1. Pb3 Si5 (R3m, rhombohedral): DFT-PBEsol volume per atom 26.9 Å3/atom
2. Mo3 Nb4 Ni2 (P-3m1, trigonal): r2SCAN+rVV10 volume per atom 15.5 Å3/atom
3. Co5 Ge4 Ni1 Pt2 (Fmm2, orthorhombic): SevenNet-0 (machine-learned potential) volume per atom 13.2 Å3/atom
4. Ir1 O12 Yb6 (R-3, rhombohedral): DFT-r2SCAN volume per atom 12.8 Å3/atom
5. Ta3Ru5 (Pbam): DFT-r2SCAN volume per atom 15.2 Å3/atom
6. Co3 Cr1 (Pmmn, orthorhombic): MACE-MPA-0 (machine-learned potential) volume per atom 10.7 Å3/atom
7. Ag1 Al1 Au1 In1 Te4 (I-4, tetragonal): HSE06+D3 volume per atom 30.4 Å3/atom
8. CaBi3O7 (Pnma): r2SCAN+rVV10 volume per atom 15.1 Å3/atom
9. Ne (Im-3m, cubic), 1.5 GPa: PBEsol+D3(BJ) volume per atom 16.0 Å3/atom
10. La3 Ni1 S7 Si1 (P1, triclinic): DFT-r2SCAN volume per atom 22.6 Å3/atom
11. C40 VSi₂ (P6₄22, hexagonal): PET-OMat (a learned potential that was trained on PBE), at its own relaxed structure and not DFT's volume per atom 12.8 Å3/atom [experiment: volume 12.82 Å³/atom (diffraction)]
12. Ga6 La3 Mg5 Sc1 (F222, orthorhombic): MACE-MPA-0 (machine-learned potential) volume per atom 23.5 Å3/atom
13. Ag1 K1 Pa1 Te3 (Cmcm, orthorhombic): r2SCAN+rVV10 volume per atom 33.0 Å3/atom
14. Pd1 Pt1 Se4 (C2/m, monoclinic), +0.75% equibiaxial strain in (100): HSE06+D3(BJ) volume per atom 18.9 Å3/atom
15. β-HgS (F-43m): rev-vdW-DF2 volume per atom 26.4 Å3/atom [experiment: volume 25.05 Å³/atom (diffraction)]
16. Li2Ta2SeTe3 (P3m1): MACE-MPA-0 (machine-learned potential) volume per atom 21.5 Å3/atom
17. Ni1 O4 V1 (C2/m, monoclinic): r2SCANh volume per atom 10.9 Å3/atom
18. Y6In5Al (Cmmm): DFT-r2SCAN volume per atom 26.0 Å3/atom
19. Nb2 O11 Sr1 V2 (R-3m, rhombohedral): DFT-r2SCAN volume per atom 15.0 Å3/atom
20. ZrGe2N4 (R-3m): DFT-r2SCAN volume per atom 12.2 Å3/atom
21. Hf3 O2 Sn1 (C2/m, monoclinic): DFT-r2SCAN volume per atom 15.8 Å3/atom
22. Pd3 Sn1 (Fm-3m, cubic): DFT-HSE06 volume per atom 16.1 Å3/atom [experiment: Pd3 Sn1 (Pm-3m): volume 15.71 Å³/atom (diffraction)]
23. MoPt (Pmma): r2SCAN+rVV10 volume per atom 15.0 Å3/atom
24. Cd1 Ge1 Li2 Se2 Te2 (C2, monoclinic): DFT-r2SCAN volume per atom 27.6 Å3/atom
25. ordered Sn₀.₂₅Si₀.₂₅Ge₀.₅ (P3m1, trigonal), +2% equibiaxial strain in (0001): PET-OMat-S (machine-learned potential) volume per atom 26.8 Å3/atom
26. Mg1 O8 Sb2 Sn1 (C2/m, monoclinic): DFT-HSE06 volume per atom 13.7 Å3/atom
27. Co1 Ir2 Rh1 Y2 (C2/m, monoclinic): DFT-r2SCAN volume per atom 17.0 Å3/atom
28. S3 V2 (R-3c, rhombohedral): GAM volume per atom 16.1 Å3/atom
29. Au4 Ba1 Sn12 (Im-3, cubic): DFT-r2SCAN volume per atom 26.6 Å3/atom
30. YAP (YAlO₃): rev-vdW-DF2 volume per atom 10.3 Å3/atom [experiment: YAlO3 (P63/mmc): volume 12.34 Å³/atom (diffraction)]
31. Fe1 La4 Mg3 (P4/mmm, tetragonal): DFT-r2SCAN volume per atom 29.8 Å3/atom
32. C1 Zr2 (R-3m, rhombohedral): DFT-PBEsol volume per atom 16.8 Å3/atom